crystal & space group & case & theory & ΔG_pbx (pH 1, 0.8 V) [eV atom⁻¹] & dissolved plus gaseous atom fraction on an O- and H-free basis (pH = 1, E = 0.8 V) [%] & V(O-containing solid products)/V(parent) at pH 1, E = 0.8 V \\
\hline
ordered Hf₀.₅Ti₀.₅Ru & P4/mmm & pH: 1 & a Pourbaix diagram (r2SCAN, with tabulated energies of ions and oxides) & 3.92 & 25 & 1.6 \\